Calculated properties

Ba₃Pb₅S₈ (#1)
functional: r2SCAN+rVV10, averaged at 300 K
⟨m_h*⟩: 0.37 m_e

ClFPb (#189)
functional: HSE06
calculated smallest direct band-gap energy E_g,dir: 4.39 eV
ρ: 7.16 g/cm³
E_hull (compound itself excluded from the hull): 94 meV/atom
experiment: ClFPb (P4/nmm): band gap = 5.2 eV (single crystal, reflection spectroscopy); ClFPb (matlockite, P4/nmm): density = 7.13 g/cm³ (calculated from X-ray cell)

B2 AlCo, [110] axis strained uniaxially by +2.25%
functional: PBE
lowest ω_opt(Γ) (< 0 if imaginary): 305.3 1/cm

WB (Fm-3m)
functional: PBE
average volume per atom: 11.2 A^3/atom
experiment: WB (I41/amd): volume = 10.27 Å³/atom (diffraction)

Nb₂TaW (#225)
functional: r2SCAN
average volume per atom: 17.3 A^3/atom

Cl₂Cs₂I₄Ti (#139)
functional: r2SCAN+rVV10
net magnetization: 0.00 μB per atom

RbSrBr3 (R-3c)
functional: r2SCAN
average volume per atom: 39.9 A^3/atom

GaGeHf₂Te₂ (#115)
functional: r2SCAN
line resistivity at 8 nm linewidth and 300 K (square cross-section, r2SCAN): 45.8 μΩ·cm